Simulation summary

| Compound | Space group | Theory | Result | experimental value |
|---|---|---|---|---|
| La₃Co₂Zn₂ | C2/m | DFT (r2SCAN) | elastic shear modulus 16.1 GPa; tensile modulus 43.7 GPa; Poisson ratio (ν) 0.36; density 6.56 g/cm^3; modulus of hydrostatic compression 51.3 GPa; universal anisotropy factor A_U 1.0 | - |
| Zr₆ZnTe₂ | P6̄2m | DFT (r2SCAN) | elastic shear modulus 55.4 GPa; tensile modulus 143 GPa; Poisson ratio (ν) 0.29; density 7.34 g/cm^3; modulus of hydrostatic compression 114 GPa; universal anisotropy factor A_U 0.05 | - |
| SmHfF7 | P21 | r2SCAN+rVV10 | elastic shear modulus 30 GPa; tensile modulus 68 GPa | - |
| Cu₃Cr₂F₁₇ | P2/c | r2SCAN+U+rVV10 | elastic shear modulus 28 GPa; tensile modulus 67 GPa | - |
| Cu₆Zn₂Al | C2/m | DFT (r2SCAN) | elastic shear modulus 41.7 GPa; tensile modulus 114 GPa; Poisson ratio (ν) 0.37; density 8.15 g/cm^3; modulus of hydrostatic compression 143 GPa; universal anisotropy factor A_U 7.4 | - |
| Li₂C₂N₈·2H₂O | P1̄ | r2SCAN+rVV10 | elastic shear modulus 12.1 GPa; tensile modulus 32.4 GPa; Poisson ratio (ν) 0.34; density 1.75 g/cm^3; modulus of hydrostatic compression 26.9 GPa; universal anisotropy factor A_U 8.4 | - |
| chalcopyrite AgGaS₂ | I4̄2d | DFT (r2SCAN) | elastic shear modulus 20.3 GPa; tensile modulus 55.3 GPa; Poisson ratio (ν) 0.37; density 4.66 g/cm^3; modulus of hydrostatic compression 68.2 GPa; universal anisotropy factor A_U 0.73 | shear modulus 19 GPa, Young's modulus 52 GPa, Poisson's ratio 0.37, density 4.72 g/cm³ (chalcopyrite, X-ray), bulk modulus 72.2 GPa (average of published measurements) |
| Sr₂Ru₇B₈ | P4₂/m | DFT (r2SCAN) | elastic shear modulus 112 GPa; tensile modulus 283 GPa; Poisson ratio (ν) 0.27; density 7.64 g/cm^3; modulus of hydrostatic compression 205 GPa; universal anisotropy factor A_U 0.03 | - |
| Co₄Ni | Immm | DFT (r2SCAN) | elastic shear modulus 93.9 GPa; tensile modulus 245 GPa; Poisson ratio (ν) 0.31; density 9.12 g/cm^3; modulus of hydrostatic compression 211 GPa; universal anisotropy factor A_U 2.2 | - |
| La₈As₄P₃S | R3̄m | r2SCAN+rVV10 | elastic shear modulus 46.5 GPa; tensile modulus 116 GPa; Poisson ratio (ν) 0.25; density 5.65 g/cm^3; modulus of hydrostatic compression 76.2 GPa; universal anisotropy factor A_U 0.80 | - |
| Ba2ZnTeO6 | Fm-3m | DFT (r2SCAN) | elastic shear modulus 60 GPa; tensile modulus 156 GPa | - |
| Ba₃O₂S | P3̄m1 | DFT (r2SCAN) | elastic shear modulus 29.7 GPa; tensile modulus 76.8 GPa; Poisson ratio (ν) 0.29; density 5.33 g/cm^3; modulus of hydrostatic compression 61.3 GPa; universal anisotropy factor A_U 0.16 | - |
| BaSeS₃ | Pnma | r2SCAN+rVV10 | elastic shear modulus 18.8 GPa; tensile modulus 47.3 GPa; Poisson ratio (ν) 0.25; density 3.94 g/cm^3; modulus of hydrostatic compression 30.1 GPa; universal anisotropy factor A_U 0.75 | - |
| Ni₂PtAl₃ | P3̄m1 | DFT (r2SCAN) | elastic shear modulus 62 GPa; tensile modulus 167 GPa | - |
| Ni₄Cu₂Be₃Si₃ | I4/mmm | DFT (r2SCAN) | elastic shear modulus 71 GPa; tensile modulus 190 GPa | - |
| type-II clathrate Ge | - | DFT (r2SCAN) | elastic shear modulus 43.3 GPa; tensile modulus 105 GPa; Poisson ratio (ν) 0.22; density 4.63 g/cm^3; modulus of hydrostatic compression 62.1 GPa; universal anisotropy factor A_U 0.00 | Ge (cubic, Fd-3m): Young's modulus 130.3 GPa (298 K); Ge (diamond cubic, Fd-3m): shear modulus 52 GPa (300 K, square root of c44(c11-c12)/2 from single-crystal constants), Poisson's ratio 0.278 (125 to 375 K), bulk modulus 77 GPa; Ge (diamond, Fd-3m): density 5.36 g/cm³ (293 K) |
| SrMgCu2Si2 | P-3m1 | DFT (r2SCAN) | elastic shear modulus 51.6 GPa; tensile modulus 126 GPa; Poisson ratio (ν) 0.22; density 4.48 g/cm^3; modulus of hydrostatic compression 74.5 GPa; universal anisotropy factor A_U 0.53 | - |
| Y₃NiTe₂ | C2/m | DFT (r2SCAN) | elastic shear modulus 27 GPa; tensile modulus 70 GPa | - |
| TlAuO₂ | R3̄m | DFT (r2SCAN) | elastic shear modulus 19 GPa; tensile modulus 53 GPa | - |
| Zr4InSn | P4/mcc | DFT (r2SCAN) | elastic shear modulus 61.3 GPa; tensile modulus 154 GPa; Poisson ratio (ν) 0.25; density 7.21 g/cm^3; modulus of hydrostatic compression 103 GPa; universal anisotropy factor A_U 0.38 | - |
| AgBS₂O₈ | P4/ncc | DFT (r2SCAN) | elastic shear modulus 13.3 GPa; tensile modulus 35.8 GPa; Poisson ratio (ν) 0.35; density 3.75 g/cm^3; modulus of hydrostatic compression 38.8 GPa; universal anisotropy factor A_U 3.6 | - |
| Pd₈GaAs₂ | Immm | DFT (r2SCAN) | elastic shear modulus 41.7 GPa; tensile modulus 115 GPa; Poisson ratio (ν) 0.38; density 10.6 g/cm^3; modulus of hydrostatic compression 154 GPa; universal anisotropy factor A_U 1.3 | - |
| LaAgOSe | P4/nmm | DFT (r2SCAN) | elastic shear modulus 36.2 GPa; tensile modulus 93.4 GPa; Poisson ratio (ν) 0.29; density 7.07 g/cm^3; modulus of hydrostatic compression 71.6 GPa; universal anisotropy factor A_U 0.37 | - |
| YPt₃B | P4mm | DFT (r2SCAN) | elastic shear modulus 62.9 GPa; tensile modulus 170 GPa; Poisson ratio (ν) 0.35; density 14.4 g/cm^3; modulus of hydrostatic compression 195 GPa; universal anisotropy factor A_U 0.65 | bulk modulus 185 GPa (synchrotron powder XRD in a diamond anvil cell with He) |